{"compound": "NNbRu", "space_group": "P4/nmm", "method": "DFT (LDA)", "electronic density of states near the Fermi level (within about 0.2 eV) [states/eV per atom]": 0.727}
{"compound": "diamond-cubic germanium", "method": "DFT-PBE", "remark": "doubtful", "electronic density of states near the Fermi level (within about 0.2 eV) [states/eV per atom]": 0.028}
{"compound": "theta-TaN", "space_group": "P-6m2", "system": "+2.25% uniaxial strain along [1-100]", "method": "DFT-PBEsol", "electronic density of states near the Fermi level (within about 0.2 eV) [states/eV per atom]": 0.031, "strain-induced change in total energy [meV per atom]": 9.511, "uniaxial stress (+ tensile, − compressive) [GPa]": 12.76}
{"compound": "Nb2CGa", "space_group": "P63/mmc", "system": "on the lattice of Nb2CP", "method": "DFT-PBE", "electronic density of states near the Fermi level (within about 0.2 eV) [states/eV per atom]": 0.351}
{"compound": "cubic scandium nitride", "system": "uniaxial strain ∥ [110]: +2.4%, transverse dimensions constant", "method": "DFT-PBEsol", "electronic density of states near the Fermi level (within about 0.2 eV) [states/eV per atom]": 0.028, "strain-induced change in total energy [meV per atom]": 8.368, "uniaxial stress (+ tensile, − compressive) [GPa]": 9.783}
{"compound": "AlB2-type ZrB2", "space_group": "P6/mmm", "method": "DFT-r2SCAN", "electronic density of states near the Fermi level (within about 0.2 eV) [states/eV per atom]": 0.100, "direction-averaged ω_p [eV]": 4.466, "in-plane Drude plasma frequency [eV]": 4.527, "c-axis unscreened plasma energy [eV]": 4.340, "directionally averaged resistivity–mean free path product [10⁻¹⁶ Ω m²]": 23.80, "basal-plane ρλ [10⁻¹⁶ Ω m²]": 23.07}
{"compound": "LaZn", "space_group": "Pm-3m", "system": "on the lattice of LaCd", "method": "WC", "electronic density of states near the Fermi level (within about 0.2 eV) [states/eV per atom]": 1.176, "mean carrier speed at the Fermi energy [10⁵ m/s]": 3.554}
{"compound": "antiperovskite CInSc3", "space_group": "Pm-3m", "method": "DFT-r2SCAN", "electronic density of states near the Fermi level (within about 0.2 eV) [states/eV per atom]": 0.102}
{"compound": "δ-WN", "space_group": "P-6m2", "system": "on the lattice of WC", "method": "DFT-PBEsol", "electronic density of states near the Fermi level (within about 0.2 eV) [states/eV per atom]": 0.493, "mean carrier speed at the Fermi energy [10⁵ m/s]": 7.137, "direction-averaged ω_p [eV]": 8.142, "in-plane Drude plasma frequency [eV]": 7.794, "c-axis unscreened plasma energy [eV]": 8.796, "directionally averaged resistivity–mean free path product [10⁻¹⁶ Ω m²]": 5.485}
{"compound": "rhombohedral antimony", "system": "biaxial ε_∥ = -1%, (10-10) plane", "method": "DFT-PBE", "remark": "doubtful", "electronic density of states near the Fermi level (within about 0.2 eV) [states/eV per atom]": 0.091, "direction-averaged ω_p [eV]": 2.205, "directionally averaged resistivity–mean free path product [10⁻¹⁶ Ω m²]": 84.40}
{"compound": "L12 Pt3Y", "space_group": "Pm-3m", "method": "optB88-vdW", "electronic density of states near the Fermi level (within about 0.2 eV) [states/eV per atom]": 0.721, "mean carrier speed at the Fermi energy [10⁵ m/s]": 3.988}
{"compound": "PtCu3", "space_group": "Pm-3m", "system": "+2.4% uniaxial strain along [001], other dimensions held", "method": "RPBE", "electronic density of states near the Fermi level (within about 0.2 eV) [states/eV per atom]": 0.387, "mean carrier speed at the Fermi energy [10⁵ m/s]": 5.846, "strain-induced change in total energy [meV per atom]": 4.966, "uniaxial stress (+ tensile, − compressive) [GPa]": 4.638}
{"compound": "CHfN2Zr2", "space_group": "P3m1", "method": "DFT-r2SCAN", "electronic density of states near the Fermi level (within about 0.2 eV) [states/eV per atom]": 0.275}
{"compound": "AlNaSi", "space_group": "P4/nmm", "method": "DFT-PBEsol", "electronic density of states near the Fermi level (within about 0.2 eV) [states/eV per atom]": 0.140, "direction-averaged ω_p [eV]": 1.981, "in-plane Drude plasma frequency [eV]": 2.410, "c-axis unscreened plasma energy [eV]": 0.398, "directionally averaged resistivity–mean free path product [10⁻¹⁶ Ω m²]": 59.05, "basal-plane ρλ [10⁻¹⁶ Ω m²]": 40.73}
{"compound": "HfN2Nb", "space_group": "P-6m2", "method": "rSCAN", "electronic density of states near the Fermi level (within about 0.2 eV) [states/eV per atom]": 0.341, "mean carrier speed at the Fermi energy [10⁵ m/s]": 4.589}
{"compound": "Ag2CdZr", "space_group": "Fm-3m", "method": "DFT-r2SCAN", "electronic density of states near the Fermi level (within about 0.2 eV) [states/eV per atom]": 0.355, "mean carrier speed at the Fermi energy [10⁵ m/s]": 5.869}
{"compound": "CoNiSi2", "space_group": "P4/mmm", "method": "DFT-PBEsol", "electronic density of states near the Fermi level (within about 0.2 eV) [states/eV per atom]": 0.530, "mean carrier speed at the Fermi energy [10⁵ m/s]": 4.116, "direction-averaged ω_p [eV]": 5.420, "in-plane Drude plasma frequency [eV]": 5.566, "c-axis unscreened plasma energy [eV]": 5.114, "directionally averaged resistivity–mean free path product [10⁻¹⁶ Ω m²]": 8.883}
{"compound": "Al2NP", "space_group": "R-3m", "method": "DFT-r2SCAN", "electronic density of states near the Fermi level (within about 0.2 eV) [states/eV per atom]": 0.182, "mean carrier speed at the Fermi energy [10⁵ m/s]": 8.425}
{"compound": "A15 PbV3", "space_group": "Pm-3n", "system": "uniaxially strained by +1.6% along [111]", "method": "DFT (LDA)", "electronic density of states near the Fermi level (within about 0.2 eV) [states/eV per atom]": 1.317, "strain-induced change in total energy [meV per atom]": 0.394, "uniaxial stress (+ tensile, − compressive) [GPa]": 0.764}
{"compound": "boron phosphide", "space_group": "P63/mmc", "method": "DFT-PBEsol", "electronic density of states near the Fermi level (within about 0.2 eV) [states/eV per atom]": 0.268, "mean carrier speed at the Fermi energy [10⁵ m/s]": 10.49, "energy relative to zinc blende [meV per atom]": 1115}
{"compound": "WTiS2Te2", "space_group": "P-6m2", "system": "at 6 GPa", "method": "DFT (LDA)", "electronic density of states near the Fermi level (within about 0.2 eV) [states/eV per atom]": 0.606, "maximum local spin moment [μB]": 0.000}
{"compound": "hcp Li", "space_group": "P63/mmc", "observed": "Li (Im-3m): plasma energy = 6.4 eV (Drude fit to optical data), plasma energy = 6.4 eV (by fitting optical data)", "method": "RPBE", "electronic density of states near the Fermi level (within about 0.2 eV) [states/eV per atom]": 0.492, "mean carrier speed at the Fermi energy [10⁵ m/s]": 7.722, "direction-averaged ω_p [eV]": 6.433, "in-plane Drude plasma frequency [eV]": 6.341, "c-axis unscreened plasma energy [eV]": 6.614, "directionally averaged resistivity–mean free path product [10⁻¹⁶ Ω m²]": 9.957}
{"compound": "Cd2Si2Sr", "space_group": "I4/mmm", "method": "optB88-vdW", "electronic density of states near the Fermi level (within about 0.2 eV) [states/eV per atom]": 0.284}
{"compound": "NaAg2", "space_group": "Fd-3m", "method": "DFT-r2SCAN", "electronic density of states near the Fermi level (within about 0.2 eV) [states/eV per atom]": 0.274}
{"compound": "body-centered cubic molybdenum", "system": "biaxial ε_∥ = +0.8%, (001) plane", "observed": "Mo (Im-3m): product of resistivity and mean free path = 7.7 10⁻¹⁶ Ω m² (film, 295 K, by Fuchs' model, Fuchs-Sondheimer fit of resistivity against thickness); unstrained Mo (Im-3m): plasma energy = 7.2 eV (295 K, Drude fit)", "method": "DFT (LDA)", "electronic density of states near the Fermi level (within about 0.2 eV) [states/eV per atom]": 0.634, "mean carrier speed at the Fermi energy [10⁵ m/s]": 7.877, "direction-averaged ω_p [eV]": 8.755, "in-plane Drude plasma frequency [eV]": 8.718, "c-axis unscreened plasma energy [eV]": 8.827, "directionally averaged resistivity–mean free path product [10⁻¹⁶ Ω m²]": 5.888}
{"compound": "delta′-NbN", "space_group": "P63/mmc", "observed": "NbN (hexagonal epsilon-NbN, P63/mmc): shear modulus = 200.5 GPa (ceramic, 300 K, ultrasonic interferometry); NbN (phase not stated): Young's modulus = 493 GPa", "method": "DFT-PBEsol", "electronic density of states near the Fermi level (within about 0.2 eV) [states/eV per atom]": 0.202, "mean carrier speed at the Fermi energy [10⁵ m/s]": 4.745, "G_Hill [GPa]": 209.7, "polycrystalline Young's modulus (Hill) [GPa]": 522.5, "C11 [GPa]": 616.4, "C12 [GPa]": 230.2}
{"compound": "Al3Pt2", "space_group": "P-3m1", "method": "DFT-r2SCAN", "electronic density of states near the Fermi level (within about 0.2 eV) [states/eV per atom]": 0.168, "direction-averaged ω_p [eV]": 5.539, "in-plane Drude plasma frequency [eV]": 6.062, "c-axis unscreened plasma energy [eV]": 4.306, "directionally averaged resistivity–mean free path product [10⁻¹⁶ Ω m²]": 17.28, "basal-plane ρλ [10⁻¹⁶ Ω m²]": 14.42}
{"compound": "CMo2Si", "space_group": "Pmm2", "method": "DFT-r2SCAN", "electronic density of states near the Fermi level (within about 0.2 eV) [states/eV per atom]": 0.470, "mean carrier speed at the Fermi energy [10⁵ m/s]": 4.038, "direction-averaged ω_p [eV]": 4.377, "directionally averaged resistivity–mean free path product [10⁻¹⁶ Ω m²]": 12.46}
{"compound": "Heusler GaNi2Ti", "space_group": "Fm-3m", "method": "DFT-r2SCAN", "electronic density of states near the Fermi level (within about 0.2 eV) [states/eV per atom]": 0.792, "mean carrier speed at the Fermi energy [10⁵ m/s]": 3.073}
{"compound": "hcp Cd", "space_group": "P63/mmc", "method": "DFT-PBEsol", "electronic density of states near the Fermi level (within about 0.2 eV) [states/eV per atom]": 0.280}
{"compound": "HfSe3SnTe", "space_group": "Cm", "system": "biaxial ε_∥ = +3%, (100) plane", "method": "SCAN", "electronic density of states near the Fermi level (within about 0.2 eV) [states/eV per atom]": 0.379}
{"compound": "B2 AuZn", "space_group": "Pm-3m", "method": "DFT-PBEsol", "electronic density of states near the Fermi level (within about 0.2 eV) [states/eV per atom]": 0.233, "mean carrier speed at the Fermi energy [10⁵ m/s]": 15.21, "direction-averaged ω_p [eV]": 9.484, "directionally averaged resistivity–mean free path product [10⁻¹⁶ Ω m²]": 8.166}